ZnGaF$_{3}$ (space group R-3c), (11-20) surface plane; r²SCAN; surface ionization energy 7.32 eV
cubic SrSnO$_{3}$ (space group Pm-3m), (210) surface plane, half a layer of SrO termination above SnO$_{2}$, from the bulk band edges; r²SCAN; surface ionization energy 5.08 eV [expt.: SrSnO3 (Pnma): surface ionisation energy = 7.923 eV (film, 11 nm, in situ UPS)]
BeZnSi$_{2}$P$_{4}$ (space group I-4), (110) surface plane, ZnSiP$_{2}$ termination above BeSiP$_{2}$, from the bulk band edges; r²SCAN; surface ionization energy 5.66 eV
LaIrO4 (space group P21/c), (001) surface, 3.7 Å film; r2SCAN+rVV10; surface ionization energy 4.82 eV